Simulation summary

Q: What does r²SCAN give for Zr<sub>5</sub>Sc<sub>4</sub> (P6/mmm, No. 191)?
A: The largest atomic moment is 0.20 μB, the magnetisation is 0.00 T, the size of the spin polarisation at Fermi level is 0.00 % and the lead of parallel spins over the best other order is -15 meV per magnetic atom.

Q: What does r²SCAN give for FeCrP (Pnma, No. 62)?
A: The largest atomic moment is 2.64 μB, the magnetisation is 0.00 T and the lead of parallel spins over the best other order is -297 meV per magnetic atom.

Task: estimate the r2SCAN+rVV10 result for NiTeSe5 (P21).
Answer: largest atomic moment 1.17 μB, magnetisation 0.01 T and size of the spin polarisation at Fermi level 5 %

Q: What does r2SCAN+U+rVV10 give for Mo<sub>2</sub>WO<sub>8</sub> (C2/m, No. 12) (remark: the magnetic order is undecided)?
A: The largest atomic moment is 0.75 μB and the magnetisation is 0.16 T.

Q: What does r²SCAN give for Fe<sub>3</sub>MoB<sub>4</sub> (Pm, No. 6)?
A: The largest atomic moment is 2.53 μB, the magnetisation is 1.15 T, the size of the spin polarisation at Fermi level is 31 % and the lead of parallel spins over the best other order is 10 meV per magnetic atom.

Task: estimate the r²SCAN result for LiBa<sub>4</sub>OsO<sub>10</sub>B<sub>2</sub> (I-42m, No. 121).
Answer: largest atomic moment 1.32 μB, magnetisation 0.00 T and lead of parallel spins over the best other order -16 meV per magnetic atom

Task: estimate the r2SCAN+U result for Cr2VO5 (P-1).
Answer: largest atomic moment 2.42 μB, magnetisation 0.00 T and lead of parallel spins over the best other order -25 meV per magnetic atom

Task: estimate the r²SCAN result for TcNiLa<sub>2</sub>O<sub>6</sub> (P2<sub>1</sub>/c, No. 14).
Answer: largest atomic moment 1.57 μB, magnetisation 0.00 T and lead of parallel spins over the best other order -119 meV per magnetic atom

Q: What does r²SCAN give for Fe<sub>8</sub>Tc (Fmmm, No. 69)?
A: The largest atomic moment is 2.82 μB, the magnetisation is 0.00 T, the size of the spin polarisation at Fermi level is 0.00 % and the lead of parallel spins over the best other order is -4 meV per magnetic atom.

Task: estimate the r²SCAN result for FeCoNi2B2 (Fmm2) (remark: the magnetic order is undecided).
Answer: largest atomic moment 2.57 μB, magnetisation 0.93 T, size of the spin polarisation at Fermi level 55 % and lead of parallel spins over the best other order 3.8 meV per magnetic atom

Q: What does r²SCAN give for Fe<sub>2</sub>ScSi<sub>2</sub> (Pbcm, No. 57)?
A: The largest atomic moment is 2.20 μB, the magnetisation is 0.00 T and the lead of parallel spins over the best other order is -94 meV per magnetic atom.

Task: estimate the r²SCAN result for AlPd<sub>6</sub>V (Fm-3m, No. 225).
Answer: largest atomic moment 1.66 μB, magnetisation 0.00 T, size of the spin polarisation at Fermi level 0.00 % and lead of parallel spins over the best other order -23 meV per magnetic atom

Task: estimate the r²SCAN result for LaNiO3 (R-3c).
Answer: largest atomic moment 0.98 μB, magnetisation 0.21 T, size of the spin polarisation at Fermi level 100 % and lead of parallel spins over the best other order 12 meV per magnetic atom

Task: estimate the r²SCAN result for Gd2CoGa4Ge2 (I4/mmm).
Answer: largest atomic moment 7.09 μB, magnetisation 0.00 T, size of the spin polarisation at Fermi level 0.00 % and lead of parallel spins over the best other order -15 meV per magnetic atom

Q: What does r²SCAN give for CuRuFeMnTi<sub>2</sub> (P4/mmm, No. 123) (remark: the magnetic order is undecided)?
A: The largest atomic moment is 3.73 μB, the magnetisation is 0.20 T, the size of the spin polarisation at Fermi level is 3 % and the lead of parallel spins over the best other order is -36 meV per magnetic atom.

Task: estimate the r2SCAN+rVV10 result for CuCoIn2Se5 (P1).
Answer: largest atomic moment 0.79 μB, size of the spin polarisation at Fermi level 17 % and lead of parallel spins over the best other order 12 meV per magnetic atom

Task: estimate the PBEsol result for MnSc<sub>3</sub>C<sub>4</sub> (Immm, No. 71).
Answer: largest atomic moment 1.11 μB, magnetisation 0.00 T, size of the spin polarisation at Fermi level 0.00 % and lead of parallel spins over the best other order -13 meV per magnetic atom

Task: estimate the r²SCAN result for Cr2Ge (Cmcm).
Answer: largest atomic moment 3.29 μB, magnetisation 0.00 T and size of the spin polarisation at Fermi level 0.00 %

Task: estimate the r2SCAN+rVV10 result for V<sub>4</sub>SiAs<sub>4</sub> (Pmmn, No. 59).
Answer: largest atomic moment 0.73 μB, magnetisation 0.00 T and size of the spin polarisation at Fermi level 7 %

Task: estimate the r²SCAN result for Be<sub>3</sub>Pd<sub>2</sub>Fe (P4/mmm, No. 123) (remark: the magnetic order is undecided).
Answer: largest atomic moment 2.49 μB, magnetisation 0.41 T, size of the spin polarisation at Fermi level 1 % and lead of parallel spins over the best other order 3 meV per magnetic atom

Task: estimate the r²SCAN result for IrFe<sub>5</sub> (Cmmm, No. 65).
Answer: largest atomic moment 2.92 μB, magnetisation 2.30 T, size of the spin polarisation at Fermi level 43 % and lead of parallel spins over the best other order 152 meV per magnetic atom

Q: What does r²SCAN give for Ni<sub>5</sub>DyP<sub>2</sub> (Immm, No. 71) (remark: 4f moments left out; the magnetic order is undecided)?
A: The largest atomic moment is 0.24 μB, the magnetisation is 0.09 T, the size of the spin polarisation at Fermi level is 22 % and the lead of parallel spins over the best other order is 1 meV per magnetic atom.

Task: estimate the r²SCAN result for ZnNbTi<sub>2</sub> (I4/mmm, No. 139) (remark: the magnetic order is undecided).
Answer: largest atomic moment 0.32 μB, magnetisation 0.12 T, size of the spin polarisation at Fermi level 11 % and lead of parallel spins over the best other order 0.0 meV per magnetic atom

Q: What does r²SCAN give for Mn2Zn (I4/mmm)?
A: The largest atomic moment is 3.72 μB, the magnetisation is 0.00 T, the size of the spin polarisation at Fermi level is 0.00 % and the lead of parallel spins over the best other order is -99.6 meV per magnetic atom.

Task: estimate the r2SCAN+U result for Fe2MoO6 (Cc).
Answer: largest atomic moment 3.91 μB, magnetisation 0.00 T and lead of parallel spins over the best other order -132 meV per magnetic atom

Q: What does r2SCAN+U+rVV10 give for FeO<sub>2</sub>H (R3m, No. 160)?
A: The largest atomic moment is 3.97 μB, the magnetisation is 0.00 T and the lead of parallel spins over the best other order is -37 meV per magnetic atom.
When FeO2H (α (goethite), Pnma) is measured, the ordered moment is 4 μB (for Fe). When FeO2H (goethite, Pnma) is measured, the saturation magnetisation is 0.0025 T (weak moment from uncompensated spins at vacancies).

Q: What does r²SCAN give for Pt<sub>4</sub>Pd<sub>4</sub>Mn (I4/mmm, No. 139)?
A: The largest atomic moment is 4.08 μB, the magnetisation is 0.56 T, the size of the spin polarisation at Fermi level is 9 % and the lead of parallel spins over the best other order is 15 meV per magnetic atom.

Q: What does r2SCAN+U give for ZnFeO<sub>5</sub>P (C2/c, No. 15)?
A: The largest atomic moment is 3.99 μB, the magnetisation is 0.00 T and the lead of parallel spins over the best other order is -78 meV per magnetic atom.

Task: estimate the r²SCAN result for GaCo<sub>4</sub>Mn<sub>3</sub> (Imm2, No. 44).
Answer: largest atomic moment 3.47 μB, magnetisation 1.19 T, size of the spin polarisation at Fermi level 20 % and lead of parallel spins over the best other order -15 meV per magnetic atom

Task: estimate the r2SCANh result for MoBa<sub>12</sub>Na<sub>15</sub>As<sub>16</sub> (P1, No. 1) (remark: the magnetic order is undecided).
Answer: largest atomic moment 0.72 μB and magnetisation 0.01 T

Q: What does r²SCAN give for TcSrO<sub>3</sub> (C2/c, No. 15)?
A: The largest atomic moment is 1.47 μB, the magnetisation is 0.00 T and the lead of parallel spins over the best other order is -258 meV per magnetic atom.
Experiment gives TcSrO3 (Pnma) an ordered moment of 2.13 μB (for Tc, at a low temperature).

Task: estimate the r2SCAN+rVV10 result for Ti<sub>4</sub>CO<sub>4</sub> (P-3, No. 147).
Answer: largest atomic moment 0.62 μB, magnetisation 0.00 T, size of the spin polarisation at Fermi level 0.00 % and lead of parallel spins over the best other order -8.3 meV per magnetic atom